We ran PBEsol+DMFT on tetragonal In2Cu2Pd2TiZr (P-4m2) and found that its electronic heat capacity coefficient γ is 8.880 mJ/(mol K²).
We ran PBEsol+DMFT on tetragonal AlNi2Nb (P4/mmm) and found that its electronic heat capacity coefficient γ is 7.860 mJ/(mol K²). Experiment gives AlNi2Nb (Fm-3m) a Sommerfeld coefficient of 11.04 mJ/(mol K²).
We ran PBEsol+DMFT on Zr2PdCu2 (I4/mmm) and found that its electronic heat capacity coefficient γ is 9.590 mJ/(mol K²).
We ran PBEsol+DMFT on monoclinic InRhO4 (P2_1/c) and found that its electronic heat capacity coefficient γ is 15.912 mJ/(mol K²).
When gamma-iron disilicide (FeSi2) is calculated with PBEsol+DMFT, the electronic heat capacity coefficient γ is 9.162 mJ/(mol K²).
We ran PBEsol+DMFT on ZrFe4SiGe (Cmmm) and found that its electronic heat capacity coefficient γ is 44.534 mJ/(mol K²).
When cubic GaIrFeHf (F-43m) is calculated with PBEsol+DMFT, the electronic heat capacity coefficient γ is 1.428 mJ/(mol K²).
We ran PBEsol+DMFT on orthorhombic NiCoFeV (Pmmm) and found that its electronic heat capacity coefficient γ is 23.148 mJ/(mol K²).
When a 2D form of monoclinic TiWZr2Te8 (C2/m) (1 monolayer) is calculated with PBEsol+DMFT, the electronic heat capacity coefficient γ is 21.02 mJ/(mol K²).
We ran PBEsol+DMFT on tetragonal Ag4Rh3 (I4/mmm) and found that its electronic heat capacity coefficient γ is 22.778 mJ/(mol K²).
We ran PBEsol+DMFT on monoclinic InFeY (C2/m) (under 4 GPa pressure) and found that its electronic heat capacity coefficient γ is 14.550 mJ/(mol K²).
We ran PBEsol+DMFT on hexagonal GaNiPtSc (P-6m2) and found that its electronic heat capacity coefficient γ is 7.232 mJ/(mol K²).